We ran GGA-PBE on PbI2 in P3m1 and found that its E_f is -0.67 eV/atom. As measured, PbI2 (P-3m1) has a formation enthalpy of -0.60624 eV/atom (298 K).
We ran GGA-PBEsol on Al4AsBi3 in P-4m2 and found that its frequency of the lowest Γ-point optical mode (negative values denote imaginary frequencies) is 33.09 cm⁻¹.
When RhZn in Pm-3m is calculated with r²SCAN, the E_f is -0.43 eV/atom.
When LiYZnPo3 in Cmc2_1 is calculated with HSE, the theoretical smallest direct band-gap energy Eg,dir is 1.43 eV.
We ran GGA-PBEsol on a two-dimensional crystal of SbVC2 and found that its average two-dimensional elastic modulus E2D is 133.1 N/m.
When NiFeOF3 in P2_1 (transition: Néel) is calculated with r2SCAN+U fit to orders, Monte Carlo, the Néel temperature from energy mapping is 197 K.
When GaSb containing 10^19 Cd atoms/cm³, grown at 400 °C and anion richness 0.65 (0 = anion-poor, 1 = anion-rich) is calculated with HSE (33% exact exchange) defect energies in mass action, the log10 of the hole concentration in cm⁻³ is 19.00 and the dopant chemical potential relative to saturation is -0.161 eV.
When La2Zr2O7 in Fd-3m is calculated with r²SCAN, the volume per atom is 14.4 Å³/atom. In experiments on it, the volume is 14.26 Å³/atom (diffraction).
We ran r²SCAN on ordered Sr0.5Ca1.5N3 in C2/m and found that its volume per atom is 15.7 Å³/atom.
When Y3AlIn2N6 in P3m1 is calculated with SevenNet-0 (machine-learned potential), the E_f is -0.90 eV/atom.
When Zr(SO4)2 in P-3m1 is calculated with r²SCAN, the ΔE vs. competing phases is 8 meV/atom.
We ran r2SCAN+rVV10 on LiSrBi in F-43m and found that its total magnetic moment per atom is 0.00 Bohr magnetons per atom.
When HfTaNb2C4 in I-4m2 is calculated with r²SCAN, the frequency of the lowest Γ-point optical mode (negative values denote imaginary frequencies) is 143.0 cm⁻¹.
When Na2HgO2 in I4/mmm (-1.5% biaxial strain in the (001) plane) is calculated with r²SCAN, the CBM effective mass is 0.63 mₑ.
We ran GGA-PBEsol on InAl2As3 in I-4m2 and found that its frequency of the lowest Γ-point optical mode (negative values denote imaginary frequencies) is 60.53 cm⁻¹, its direction-averaged lattice contribution to the thermal conductivity at 300 K is 18.56 W/(m·K), its basal-plane (⊥ c) lattice thermal conductivity at T = 300 K is 21.57 W/(m·K) and its orientation-averaged phonon thermal conductivity at 300 K for isotopically pure material is 18.59 W/(m·K).
We ran r2SCAN+rVV10 on tetragonal Ta5Si3 and found that its density is 13.08 g/cm³, its ΔE vs. competing phases is -60 meV/atom, its cohesive energy Ec is 7.70 eV/atom and its total density of states (TDOS) at EF is 0.33 per eV per atom. Measurements on it find a density of 13.06 g/cm³ (given as specific gravity).
When the (110) surface of A15 Ti3Hg in Pm-3n is calculated with r2SCAN+rVV10, the surface energy γ is 2.48 J m⁻².
We ran GGA-PBEsol on Ba2ZrSnO6 in P4/mmm (uniaxial [001] strain of +3%) and found that its static k value is 42.9.
We ran VASP (PBEsol) on GaN with C doping at a level of 10^16.65 cm⁻³ (growth conditions: 1050 °C, anion share 1) and found that its acceptor binding energy is 0.379 eV.
When CaPaP2 in I41/amd is calculated with r²SCAN, the theoretical band gap Eg is 0.00 eV.
We ran r²SCAN on Ti2SiAsTe2 in P-4m2 and found that its intrinsic resistivity at 300 K is 19.1 μΩ·cm.
We ran r2SCAN+rVV10 on LiBi2SbO6 in R3 and found that its E_f is -1.61 eV/atom.
We ran r²SCAN on MgFe2AsN in Cmcm and found that its volume per atom is 13.2 Å³/atom.
We ran GGA-PBE on TaNbCN in Pmm2 (3 + 3 superlattice) and found that its volume per atom is 11.2 Å³/atom.
When MoSeS in P-6m2 is calculated with a calculation of effective masses (r2SCAN on HSE06+D3's structure, without spin-orbit coupling), the ⟨mh*⟩ is 0.74 mₑ, the conduction-band density of states effective mass is 2.17 mₑ, the smallest principal value of the conduction-band effective mass tensor is 0.45 mₑ, the heaviest principal electron mass is 5.17 mₑ, the interband spacing to the next-higher band at the electron band edge is 0.89 eV and the m*_DOS,h is 0.76 mₑ.
We ran GGA-PBEsol on ordered AlP0.5As0.5 in P3m1 and found that its a is 3.931 Å, its lattice parameter c is 6.461 Å, its density is 3.069 g/cm³, its mean nearest-neighbor separation is 2.394 Å, its shortest P–neighbor distance in the first coordination shell is 2.377 Å and its largest P–ligand distance in the first coordination shell is 2.391 Å.
When SrSi2 in R-3m is calculated with r²SCAN, the frequency of the lowest Γ-point optical mode (negative values denote imaginary frequencies) is 129.2 cm⁻¹.
We ran HSE on zinc-blende BP (uniaxial [110] strain of -1%) and found that its theoretical direct band gap is 4.208 eV. In the lab, BP (F-43m) shows a smallest direct gap of 4.25 eV (film, photo- and electroreflectance).
When 2H-SiC in P6_3mc (+3% (0001) biaxial strain, out-of-plane dimension fixed) is calculated with GGA-PBEsol (remark: without LO-TO splitting), the highest phonon wavenumber at q = 0 (without LO–TO splitting) is 796 cm⁻¹. Experimentally, unstrained SiC (3-layer polytype, F-43m) has a highest zone-centre phonon of 795 cm⁻¹ (Raman).
When HfSiC2 in P-4m2 (-0.75% biaxial strain in the (001) plane) is calculated with LAK, the strain energy per atom is 1.473 meV/atom and the average in-plane stress (tensile positive) is -2.264 GPa.
We ran HSE06@PBE on cubic CaF2 and found that its theoretical band gap Eg is 9.48 eV. In the lab, CaF2 (Fm-3m) shows a band gap of 12.0 eV (fluorite).
When ordered AgIn0.5Ga0.5Te2 in I-4 is calculated with HSE, the theoretical smallest direct band-gap energy Eg,dir is 1.08 eV. Experiment gives AgIn0.5Ga0.5Te2 (alloy, I-42d) a band gap of 1.12 eV (film, 295 K, optical absorption edge).